DFT results

Cs₃RbSn in R3̄m
functional: r²SCAN
calculated band gap: 0.00 eV

Be₂O₅Sb₂ in C2/c
functional: HSE06
calculated band gap: 3.07 eV

HfOS in R3̄m
functional: HSE06
calculated band gap: 3.45 eV

KLaO₂ in R3̄m
functional: LDA
calculated band gap: 3.60 eV

C₂CuS₂ in C2/m
functional: r²SCAN+rVV10
calculated band gap: 0.00 eV

CsS₃Ta in P6₃mc, start: r²SCAN
functional: GW (G₀W₀@r²SCAN)
calculated band gap: 1.50 eV

MnNaSb in P4/nmm
functional: HSE06
calculated band gap: 1.28 eV

Br₄Cs₂Pd in I4/mmm
functional: HSE06
calculated band gap: 2.86 eV

AlB2-type B₂Sc, under +4.5% shear between [112̄0] and [0001]
functional: r²SCAN
calculated band gap: 0.00 eV
experimental value: unstrained B2Sc (P6/mmm): band gap = 0 eV (a metal, no gap)

Ba₃O₉Ti₂Zr in Cmmm
functional: r²SCAN+rVV10
calculated band gap: 2.47 eV

orthorhombic PdS₂, two-dimensional (2D) nanosheet, 1-layer
functional: rVV10
calculated band gap: 1.18 eV
experimental value: bulk PdS2 (Pbca): band gap = 0.8 eV (powder, upper end of quoted experimental range 0.7-0.8 eV)

Bi₂O₂Se in I4/mmm
functional: HSE06
calculated band gap: 1.14 eV

InCrV2O8 in C2/m, -2% biaxial strain in the (001) plane
functional: PBE
calculated band gap: 1.27 eV

wurtzite GaN, (112̄0) biaxial strain, ε = +0.8%
functional: PBE+D3
calculated band gap: 1.68 eV
experimental value: unstrained GaN (wurtzite, P63mc): band gap = 3.4 eV (at Γ)

diamond cubic Si
functional: r²SCAN
calculated band gap: 0.78 eV
experimental value: band gap = 1.1 eV (diamond cubic)

HfO₈PbSi₂ in Pmma
functional: HSE06
calculated band gap: 3.04 eV

CNNb₂ in Cmmm, ordered Cmmm structure
functional: PBE
calculated band gap: 0.00 eV

AsS₃Tl₃ in R3m
functional: r²SCAN+rVV10
calculated band gap: 1.15 eV

AlB₂N₂P in P3m1, (0001) biaxial strain, ε = -1%
functional: LAK
calculated band gap: 0.59 eV

O₃W in I4/mcm
functional: PBEsol
calculated band gap: 1.17 eV
experimental value: O3W (phase not stated): band gap = 2.6 eV (direct)

UMnSbN in P4/nmm
functional: r²SCAN
calculated band gap: 0.00 eV

AgBaCu₃S₃ in Cmcm
functional: HSE06
calculated band gap: 1.50 eV

BrOSc in P4/nmm
functional: r²SCAN
calculated band gap: 3.88 eV

MgO₇S₂ in P1̄
functional: GW (G₀W₀@r²SCAN)
calculated band gap: 10.03 eV

Ba₂GaS₅Sc in Ima2
functional: r²SCAN
calculated band gap: 1.87 eV

antifluorite Na₂Se in Fm3̄m
functional: GW (G₀W₀@PBE)
calculated band gap: 3.69 eV

CsVF3 in Pm-3m
functional: r²SCAN+U
calculated band gap: 3.65 eV

CrNbSi in P6̄2m, uniaxially strained by +1.6% along [112̄0]
functional: PBEsol
calculated band gap: 0.00 eV

CsSn in C2/c
functional: HSE06
calculated band gap: 1.49 eV

Li₂NbO₆Sb in C2
functional: DD-r²SCANH with spin-orbit coupling
calculated band gap: 5.64 eV

LiO₃Pa in R3c
functional: HSE06
calculated band gap: 5.24 eV

Cl₂CsI in R3̄m
functional: PBE
calculated band gap: 2.25 eV